DFT results

Calculations on ordered Cd0.4Zn0.6Se0.6Te0.4 (R3m, rhombohedral) (P = 1 GPa) with MACE-MPA-0 (machine-learned potential) yield a volume per atom of 28.2 Å³/atom.
Calculations on Hf6CrSn2 (P-62m, hexagonal) with MACE-MPA-0 (machine-learned potential) yield a volume per atom of 20.9 Å³/atom.
Calculations on gray tin (tin) (P = 1 GPa) with DFT-PBEsol yield a volume per atom of 34.0 Å³/atom. In experiments on Sn (Fd-3m) at ambient pressure, the volume is 34.19 Å³/atom (diffraction).
Calculations on CdNpF6 (R-3, rhombohedral) with DFT (r2SCAN) yield a volume per atom of 17.7 Å³/atom.
Calculations on Ta3W (Immm) with DFT-PBEsol yield a volume per atom of 17.1 Å³/atom.
Calculations on LiPTeO5 (P-1, triclinic) with DFT (r2SCAN) yield a volume per atom of 12.5 Å³/atom.
With MACE-MPA-0 (machine-learned potential), we obtain for ZnTlInSnP4 (I-4, tetragonal) a volume per atom of 25.2 Å³/atom.
With r²SCAN-L, we obtain for IrGe (P2_13, cubic) a volume per atom of 14.9 Å³/atom. As measured, IrGe (Pnma) has a volume of 15.37 Å³/atom (diffraction).
With SG4, we obtain for C14H14I6Sn (Cc, monoclinic) a volume per atom of 17.9 Å³/atom. Experimentally, C14H14I6Sn (Cc) has a volume of 16.88 Å³/atom (300 K, diffraction).
Calculations on cubic pyrochlore cadmium pyroniobate with DFT-PBEsol yield a volume per atom of 12.6 Å³/atom. As measured, it has a volume of 12.67 Å³/atom (diffraction).
With hybrid DFT (HSE06), we obtain for TiPt2CoGe2 (P-6m2) (at 9 GPa) (remark: doubtful) a volume per atom of 14.2 Å³/atom.
Calculations on RaPbSe2 (R-3m, rhombohedral) with PET-MAD-S 1.6 (machine-learned potential) yield a volume per atom of 34.8 Å³/atom.
Calculations on tin carbide (P4_2/mnm, tetragonal) (-0.5% uniaxial strain parallel to [001]) with MACE-MPA-0 (machine-learned potential) yield a volume per atom of 17.1 Å³/atom.
With DFT (r2SCAN), we obtain for BaCu(SeO3)2 (P2_1/c, monoclinic) a volume per atom of 15.7 Å³/atom. When BaCu(SeO3)2 (C2/c) is measured, the volume is 16.47 Å³/atom (diffraction).
Calculations on Cd2Zr3O8 (C2/m, monoclinic) (biaxial ε∥ = +1.5%, (010) plane) with hybrid DFT (HSE06) yield a volume per atom of 14.5 Å³/atom.
With r²SCAN+U, we obtain for Bi3MnO7 (Pm, monoclinic) a volume per atom of 13.9 Å³/atom.
Calculations on Sb2S3 (P21/c) with r²SCAN+rVV10 yield a volume per atom of 26.1 Å³/atom. When Sb2S3 (Pnma) is measured, the volume is 24.25 Å³/atom (diffraction).
Calculations on VPS4 (C2/m) with r²SCAN+rVV10 yield a volume per atom of 20.6 Å³/atom.
Calculations on fluorite-type SrCl2 (Fm-3m) (-1.6% uniaxial strain along [110]) with HSE06+D3 yield a volume per atom of 28.1 Å³/atom. When unstrained SrCl2 (Fm-3m) is measured, the volume is 28.23 Å³/atom (diffraction).
Calculations on Ba2(TeO2)(TeO3) (Pm, monoclinic) with DFT (r2SCAN) yield a volume per atom of 20.7 Å³/atom.
Calculations on baddeleyite-type NbON (P21/c) with hybrid DFT (HSE06) yield a volume per atom of 10.6 Å³/atom. Measurements on it find a volume of 10.65 Å³/atom (diffraction).
Calculations on FrAg3S2 (P-3m1, trigonal) with DFT-PBEsol yield a volume per atom of 31.1 Å³/atom.
Calculations on YNbN2 (P6_3/mmc, hexagonal) with r²SCANh yield a volume per atom of 12.1 Å³/atom.
Calculations on simple cubic bismuth (Pm-3m, cubic) (spin polarisation off) with r²SCAN+rVV10 yield a volume per atom of 33.8 Å³/atom. Experiment gives Bi (R-3m) a volume of 34.99 Å³/atom (4 K, diffraction).